First-principles data

Within WC, InZnMg [P-62m, no. 189] is found to have a theoretical band gap of 0.00 eV.

Ca2MgBr6 [C2/m] was studied in r2SCAN+rVV10 shifted to the HSE06 gap, where its refractive index at 589 nm (at 34° from a) equals 1.81, its refractive index at 589 nm (along b) equals 1.84 and its refractive index at 589 nm (at 46° from c) equals 1.85.

Holes in C<sub>7</sub>H<sub>4</sub>N<sub>3</sub>OTl [P-1, no. 2] was studied in r2SCAN + spin-orbit coupling (remark: The holes are so heavy that they may hop rather than move in bands, which the calculation assumes), where its highest power factor over relaxation time (300 K) equals 3.4 ×10¹⁰ W/(m K² s), its highest power factor over relaxation time (600 K) equals 4.1 ×10¹⁰ W/(m K² s) and its highest power factor over relaxation time (900 K) equals 4.2 ×10¹⁰ W/(m K² s).

Within PBEsol+DMFT, AgRh<sub>2</sub>Ru [P4/mmm, no. 123] is found to have a largest lasting moment of a d shell in the paramagnet of 0.182 μB, a largest instantaneous moment of a d shell of 1.625 μB and a mass enhancement of the quasiparticles of 1.220.

Within HSE06, HfZrNbTe6 [P3m1] (-1.6% biaxial strain in the (0001) plane) is found to have a theoretical band gap of 0.00 eV.

Within r2SCAN shifted to the HSE06 gap, NbBa<sub>3</sub>LiO<sub>6</sub> [R-3c, no. 167] is found to have a refractive index at long wavelengths of 1.99, an electronic permittivity of 3.98, a refractive index at 589 nm of 2.04, a birefringence at long wavelengths of 0.001, a birefringence at 589 nm of 0.002 and a Abbe number of 30.

Within r2SCAN+U, LiVO(PO<sub>4</sub>)·2H<sub>2</sub>O [Cmce, no. 64] is found to have a magnetisation of 0.091 T.

Within r2SCAN+rVV10, AuTeBr [P2<sub>1</sub>/c, no. 14] is found to have a formation energy of -0.24 eV per atom.

Within rev-vdW-DF2, ordered PtS<sub>1.5</sub>Te<sub>0.5</sub> [Pm, no. 6] is found to have a volume of 19.8 Å³ per atom.

Electrons in CdCs<sub>3</sub>Cl<sub>5</sub> [I4/mcm, no. 140] was studied in HSE06 + spin-orbit coupling, where its Seebeck coefficient at 600 K (doping 1e+18 per cm³) equals -500 μV/K, its Seebeck coefficient at 600 K (doping 1e+19 per cm³) equals -304 μV/K and its Seebeck coefficient at 600 K (doping 1e+20 per cm³) equals -129 μV/K.

RhPd<sub>7</sub>Se<sub>4</sub>S<sub>4</sub> [P-4, no. 81] (double counting: fixed, bands: pbesol, kelvin: 600) was studied in PBEsol+DMFT at 600 K with a fixed double counting, where its magnetic ions' share of the states at the poorer edge of the gap by DMFT, taken as 0 if there is no gap or a wide band sets it equals 0.00 %.

Mg2B2O5 [P-1] was studied in r²SCAN, where its volume equals 9.5 Å³ per atom. In the lab, it shows a volume of 9.52 Å³/atom (296 K, diffraction).

Within r2SCAN+D3(BJ), ordered TaTe<sub>1.75</sub>S<sub>0.25</sub> [Pm, no. 6] is found to have a density of states within about 0.4 eV of the Fermi level of 0.497 states/eV per atom.

Y2Si3O3N4 [P-421m] was studied in r²SCAN, where its largest longitudinal e equals 0.36 C/m², its largest longitudinal d equals 2.0 pC/N, its largest shear d equals 4.8 pC/N, its size of hydrostatic d equals 0.0 pC/N, its largest longitudinal g equals 17.2 mV m/N and its largest thickness coupling k2 equals 0.4 %.

a Pt<sub>3</sub>Hf gate electrode on a-SiO<sub>2</sub> was studied in r2SCAN with HSE06 band edges (remark: a learned potential made the glass; doubtful), where its hole barrier equals 4.55 eV.

WY<sub>2</sub>N<sub>4</sub> [I4/mmm, no. 139] was studied in r²SCAN, where its formation energy equals -1.30 eV per atom.

Within GGA-PBEsol, a neutral Cu-on-Ir antisite defect in CuAg<sub>3</sub>Co<sub>3</sub>Ir [P-4m2, no. 115] (32-atom simulation cell) is found to have a mean outward shift of the defect site's first shell of neighbours of -0.001 Å and a largest shift of a host atom of 0.097 Å.

InGdPo<sub>2</sub> [R-3m, no. 166] was studied in HSE06, where its theoretical band gap equals 0.15 eV.

A sheet of In<sub>2</sub>S<sub>3</sub> [Pbam, no. 55] (thickness of 2 layers) was studied in r2SCAN+D3(BJ)-ATM, where its hole mass (harmonic mean over directions) equals 0.584 m_e.

Within HSE06, InF [P6<sub>3</sub>/m, no. 176] is found to have a theoretical band gap of 1.38 eV.

Within r²SCAN, Cr<sub>4</sub>GaLiSe<sub>8</sub> [F-43m, no. 216] is found to have a mean Bader charge (Li) of 0.88 e, a mean Bader charge (Ga) of 1.09 e, a mean Bader charge (Cr) of 1.27 e and a mean Bader charge (Se) of -0.88 e.

Within r²SCAN, SnPt<sub>6</sub>Ni<sub>5</sub> [Immm, no. 71] is found to have a states at the Fermi level per eV per atom of its element (Ni 3d) of 1.31, a states at the Fermi level per eV per atom of its element (Pt 5d) of 0.53, a states at the Fermi level per eV per atom of its element (Sn 5s) of 0.096 and a states at the Fermi level per eV per atom of its element (Sn 5p) of 0.21.

GeBrCl<sub>2</sub> [P4/mmm, no. 123] was studied in r2SCAN+rVV10, where its formation energy equals -0.60 eV per atom.

Sr<sub>2</sub>Fe<sub>3</sub>SbP<sub>6</sub>O<sub>24</sub> [R3, no. 146] was studied in r2SCAN+U, where its shear modulus equals 47.7 GPa, its Young's modulus equals 112 GPa, its Poisson ratio equals 0.18, its density equals 3.75 g/cm³, its hydrostatic bulk modulus equals 48.6 GPa and its universal anisotropy index equals 0.93.